triclinic K₂Li₃TlO₄ (P1̄), temperature: 300
functional: r2SCAN
lattice contribution to the thermal conductivity at 300 K, maximized over direction (Boltzmann equation, r2SCAN functional): 1.40 W m⁻¹ K⁻¹
isotopically pure average lattice thermal conductivity at 300 K (r2SCAN, BTE): 1.22 W m⁻¹ K⁻¹
four-phonon contribution to the total scattering rate of heat-carrying phonons at 300 K (BTE, r2SCAN): 18 %
MFP below which phonons contribute 50% of κ_lat at 300 K (r²SCAN, BTE): 11.2 nm

tetragonal ordered Ga₀.₅Al₀.₅N (P4/mmm), uniaxial strain ε = -2% along [001]
functional: r2SCAN
calculated band gap E_g: 1.8 eV

cubic Eu₂MgIn (Fm3̄m)
functional: r2SCAN
calculated band gap E_g: 0.0 eV

monoclinic CuAuH₂S₂ (P2/c)
functional: r²SCAN+D4
static relative permittivity: 6

tetragonal LaAu₂B₂ (I4/mmm), same cell size and shape as LaCo₂B₂
functional: r²SCAN+rVV10
density of states N(E) averaged over approximately E_F ± 0.2 eV: 0.394 states/eV per atom
Drude plasma energy ħω_p averaged over directions: 5.218 eV
unscreened plasma energy in the basal plane: 4.652 eV
c-axis Drude plasma frequency: 6.198 eV
orientationally averaged ρλ figure of merit: 11.60 10⁻¹⁶ Ω m²
basal-plane ρλ: 13.41 10⁻¹⁶ Ω m²

AuI (I41/amd)
functional: r²SCAN+D4
crystal density: 7.64 g/cm³
energy relative to competing phases: 38 meV/atom
measured: AuI (tetragonal, P42/ncm): density = 8.25 g/cm³

trigonal ordered ZnS₀.₇₅Se₀.₂₅ (P3m1), uniaxial strain ε = +2% along [112̄0]
functional: GLLB-SC
calculated direct band gap: 2.785 eV

cubic NiWMoAl (F4̄3m)
functional: r2SCAN
remark: doubtful: a missing or small moment may come from starting with too little spin, or none
electron-phonon coupling strength λ: 0.358
electron mean free path λ (300 K): 4.293 nm

trigonal YScGaN₃ (P3m1), -1.5% (0001) biaxial strain
functional: PBEsol on HSE06 bands with spin–orbit coupling
electron mobility (directional average, 300 K): 346.3 cm² V⁻¹ s⁻¹
average in-plane electron mobility at 300 K (strain plane): 349.9 cm² V⁻¹ s⁻¹
out-of-plane component of the electron mobility μ_n under in-plane strain (300 K): 339.0 cm² V⁻¹ s⁻¹
p-type carrier mobility at 300 K (orientational average): 171.7 cm² V⁻¹ s⁻¹
300 K average hole mobility in the plane of the applied strain: 81.32 cm² V⁻¹ s⁻¹
hole mobility perpendicular to the strained plane at 300 K: 352.5 cm² V⁻¹ s⁻¹

cubic Pa₃Ni₃Sb₄ (I4̄3d), spin-restricted
functional: r²SCAN+rVV10
crystal density: 11.03 g/cm³
E_coh: 5.35 eV per atom
electronic density of states at the Fermi level N(E_F): 1.40 per eV per atom

NaCu3Ru4O12 (Im-3)
functional: PBE
net spin moment: 0.0 μB/atom

hexagonal MoPI (P6₃mc), iodine-site tellurium, 1 in every 8 substituted
functional: PET-OMat-S (machine-learned potential)
remark: doubtful: it includes the strain energy of another functional's geometry
energy of substitution: -0.5 eV

trigonal CaAlSiH (P3m1), -2% (0001) biaxial strain
functional: PBEsol on HSE06 bands with spin–orbit coupling
p-type carrier mobility at 300 K (orientational average): 327.2 cm² V⁻¹ s⁻¹
300 K average hole mobility in the plane of the applied strain: 373.2 cm² V⁻¹ s⁻¹
hole mobility perpendicular to the strained plane at 300 K: 235.3 cm² V⁻¹ s⁻¹

orthorhombic Sc₂Sn (Pnma)
functional: r2SCAN
crystal density: 5.03 g/cm³
energy relative to competing phases: 43 meV/atom
E_coh: 4.40 eV per atom
electronic density of states at the Fermi level N(E_F): 0.71 per eV per atom

normal spinel Mg₂SnO₄
functional: PBEsol
frequency of the lowest Γ-point optical mode (negative values denote imaginary frequencies): 145.4 1/cm
Tr(κ_L)/3 at 300 K: 25.39 W m⁻¹ K⁻¹
isotropic average of the lattice thermal conductivity tensor at 300 K in the absence of isotopic disorder: 26.49 W m⁻¹ K⁻¹

gray antimony (Sb), +2% (0001) biaxial strain
functional: PBEsol
frequency of the lowest Γ-point optical mode (negative values denote imaginary frequencies): 73.73 1/cm

orthorhombic TiGe₃O₈ (Immm), same cell size and shape as TiSi₃O₈
functional: r2SCAN
calculated band gap E_g: 2.6 eV

quartz (SiO₂) (P3₁21), (0001) surface plane, 12.7 Å thick
functional: PBEsol
surface EA: 4.6 eV
measured: SiO2 (amorphous): surface electron affinity = 0.9 eV (300 K, approximate)

SbAs2Se3Cl3 (P31m)
functional: HSE06
calculated band gap E_g: 2.4 eV

ilmenite-type MnTiO₃
functional: PBE
atomic volume: 11 Å³/atom
measured: volume = 10.89 Å³/atom (diffraction)

Y4Cu3Al5 (Amm2)
functional: r2SCAN
crystal density: 5.01 g/cm³
energy relative to competing phases: 64 meV/atom
E_coh: 4.29 eV per atom
electronic density of states at the Fermi level N(E_F): 0.63 per eV per atom

orthorhombic Rb₂Zn₃S₄ (Ibam)
functional: HSE06
calculated E_g^dir: 3.74 eV
crystal density: 3.72 g/cm³
energy relative to competing phases: -21 meV/atom

SmTeF (P4/nmm)
functional: r²SCAN+rVV10
bulk modulus B: 81 GPa

monoclinic MoTeO₆ (Pc)
functional: r2SCAN
high-frequency dielectric constant ε_∞: 5.21
frequency of the lowest-lying optical mode: 94 1/cm
top of the phonon spectrum at Γ with the LO–TO correction applied: 1022 1/cm
maximum principal refractive index n_max: 2.38
maximum principal value of the molybdenum Born effective charge tensor: 7.45 e

spinel Co₂SiO₄, double counting: following, kelvin: 600
functional: PBEsol+DMFT at 600 K
magnetic-ion contribution to the states at the poorer edge of the DMFT gap (0 if there is no gap or a wide band sets it): 92 %
DMFT lasting moment m averaged over the Co sites: 2.9 μ_B

trigonal MgCdBeS₃ (P3m1)
functional: PET-OMAD-S (machine-learned potential)
Voigt–Reuss–Hill shear modulus: 20.11 GPa
E_VRH: 54.59 GPa
C11: 87.83 GPa
C12: 44.67 GPa
C13: 45.20 GPa
C33: 142.3 GPa

hexagonal Hf₂ZnN (P6₃/mmc)
functional: r2SCAN
formation energy per atom: -1.0 eV per atom

monoclinic NH₄N₅S₄O (C2/m)
functional: r²SCAN+D4
net spin moment: 0.0 μB/atom

rhombohedral InTiS₂ (R3̄m)
functional: PBEsol
300 K nanowire resistivity for a square cross section 8 nm on a side: 47.6 uOhm cm

monoclinic FrUTaO₆ (P2/c), spin-restricted
functional: r2SCAN
formation energy per atom: -3.1 eV per atom

rhombohedral KS₃Br (R3m)
functional: PBEsol
remark: without LO-TO splitting
maximum zone-center phonon frequency (no LO-TO splitting): 517 1/cm

cubic Laves phase LaAl₂ (Fd3̄m)
functional: PET-OMAD-S (machine-learned potential)
atomic volume: 22 Å³/atom